{"compound": "V2TiN", "space_group": "P4/nmm, #129", "method": "PBEsol+DMFT", "electronic heat capacity coefficient γ [mJ/(mol K²)]": 8.772}
{"compound": "α-Sr3(PO4)2", "space_group": "R-3m", "method": "DFT (r2SCAN)", "density at 300 K [g/cm³]": 4.44, "static bulk modulus [GPa]": 96, "bulk modulus at 0 K [GPa]": 92, "bulk modulus at 300 K [GPa]": 88, "heat capacity at constant pressure at 300 K [J/(mol K)]": 235, "specific heat at 300 K [J/(g K)]": 0.520, "experiment": "density 4.53 g/cm³ (trigonal), bulk modulus 89.5 GPa (powder, room-temperature synchrotron XRD in multianvil press to 20 GPa)"}